Calculated properties

Within PET-OMAD-S (machine-learned potential), B2 NiAl (Pm-3m) (at 5 GPa) is found to have an average linear thermal expansion coefficient at 300 K of 12.36 10⁻⁶/K, an average Grüneisen parameter at 300 K of 2.056, a heat capacity C_p at 300 K of 45.16 J/(mol K) and an entropy at 298.15 K of 50.14 J/(mol K). In experiments on NiAl (B2 (CsCl type), Pm-3m) at ambient pressure, the linear thermal expansion coefficient is 15.1 10⁻⁶/K. In experiments on NiAl (Pm-3m) at ambient pressure, the heat capacity is 45.9 J/(mol K) (300 K). In experiments on NiAl (cubic, Pm-3m) at ambient pressure, the standard entropy is 54.1 J/(mol K) (298 K). Within GGA-PBEsol, Ti2CN (P4/mmm) is found to have an average linear thermal expansion coefficient at 300 K of 6.194 10⁻⁶/K, an average Grüneisen parameter at 300 K of 1.725, a heat capacity C_p at 300 K of 71.36 J/(mol K) and an entropy at 298.15 K of 52.60 J/(mol K). In the lab, TiC0.5N0.5 (alloy, Fm-3m) shows a linear thermal expansion coefficient of 8.8 10⁻⁶/K (298 to 1273 K, high-temperature powder XRD). Within PET-OMAD-S (machine-learned potential), B1 rubidium chloride (RbCl) is found to have an average linear thermal expansion coefficient at 300 K of 37.80 10⁻⁶/K, an average Grüneisen parameter at 300 K of 1.581, a heat capacity C_p at 300 K of 51.66 J/(mol K) and an entropy at 298.15 K of 95.96 J/(mol K). In the lab, it shows a linear thermal expansion coefficient of 35.4 10⁻⁶/K (300 K), a Grüneisen parameter of 1.45 (300 K), a heat capacity of 51.21 J/(mol K) (rock-salt, 298 K) and a standard entropy of 95.9 J/(mol K) (B1, 298.15 K). fcc calcium (Ca) (at 1.5 GPa) was studied in GGA-PBEsol (remark: doubtful: the smearing may have much effect on the result), where its average linear thermal expansion coefficient at 300 K equals 15.28 10⁻⁶/K, its average Grüneisen parameter at 300 K equals 0.924 and its heat capacity C_p at 300 K equals 25.29 J/(mol K). Measurements on Ca (Fm-3m) at ambient pressure find a linear thermal expansion coefficient of 22 10⁻⁶/K (below 300 C) and a Grüneisen parameter of 1.2. Measurements on Ca (fcc, Fm-3m) at ambient pressure find a heat capacity of 26.2 J/(mol K) (298 K).